First-principles data

Au(001) deposited on MoO2(100) by r2SCAN+rVV10 => W_sep 1.08 J/m^2, interfacial work of adhesion (bounded above by 2γ of the metal) 1.08 J/m^2, θc 103 °, equilibrium interface separation deq 2.15 Å
Y2Cu2Sn [#71] by DFT (r2SCAN) => ρλ figure of merit along the worst transport axis 22.1 ×10⁻¹⁶ Ω m², degree of transport spin polarisation -4 %
CsInVCl6 (11-20) surface [#149], film thickness 9.8 Å by DFT (r2SCAN) (remark: not the ground state; doubtful: the cell's symmetry or starting geometry may have kept it from a lower structure) => work function Φ 4.9 eV
Au8Ga2Ge [#12] by DFT (r2SCAN) => plasma frequency 5.44 eV, Fermi-surface rms average of vF 8.43 ×10⁵ m/s, ρλ 15.1 ×10⁻¹⁶ Ω m², lowest plasma frequency ωp 4.86 eV, largest principal plasma frequency 5.96 eV, electrical resistivity times electron mean free path (ρ·λ) for transport along the best axis 13.1 ×10⁻¹⁶ Ω m²
ZrPtGa [#190] by DFT (r2SCAN) => work of adhesion Wad on Cu(001) (r2SCAN) 3.22 J/m^2, wetting ratio Wad/2γ with Cu(001) (r²SCAN) 0.921
La2Pd2Ge3 [#63] by DFT (r2SCAN) => La 5d PDOS at EF (states/eV/La atom) 0.58, La 4f PDOS at EF (states/eV/La atom) 0.060, Pd 4d PDOS at EF (states/eV/Pd atom) 0.29, Ge 4s PDOS at EF (states/eV/Ge atom) 0.016, Ge 4p PDOS at EF (states/eV/Ge atom) 0.32
InCmCl6 [#5] by r2SCAN+rVV10 => mean Bader charge on indium atoms 1.74 e, average Bader charge of Cm 2.07 e, mean Bader charge on chlorine atoms -0.64 e
C13H9ClO4 [#4] by r2SCAN+rVV10 => electron effective mass in a direction tilted 4 degrees from the a axis 1.4 m_e, me* along b 5.3 m_e, electron m* at 4° relative to the a–b plane normal 5.3 m_e
SnS2 (tin(IV) sulfide) [#33] by DFT-PBEsol (remark: without LO-TO splitting) => top zone-centre optical mode 360 cm-1; vs experiment: SnS2 (P-3m1): highest zone-centre phonon = 339 cm⁻¹ (single crystal, room-temperature far-infrared reflectivity)
Ta2PtTe6 [#12] by r2SCAN+rVV10 => formation energy per atom -0.4 eV per atom
Ga2S3 [R-3m], electrons by r2SCAN + SOC (remark: The undoped crystal's own electrons and holes change the coefficient by 10 μV/K or more up to 10¹⁸ per cm³ at 600 K and up to 10¹⁹ at 900 K, and the second set's often at heavier doping and lower temperature too. Those values hang on the gap, and on giving electrons and holes the same relaxation time. r2SCAN usually makes a gap too narrow) => thermoelectric power (TEP) at 600 K with doping of 1e+18 per cubic centimetre -361 uV/K, thermoelectric power (TEP) at 600 K with doping of 1e+19 per cubic centimetre -323 uV/K, thermoelectric power (TEP) at 600 K with doping of 1e+20 per cubic centimetre -149 uV/K, thermoelectric power (TEP) at 600 K with doping of 1e+21 per cubic centimetre -51 uV/K
Ti3Zn2Si [#123] by HSEsol => lowest ω_opt(Γ) (< 0 if imaginary) 112.7 cm-1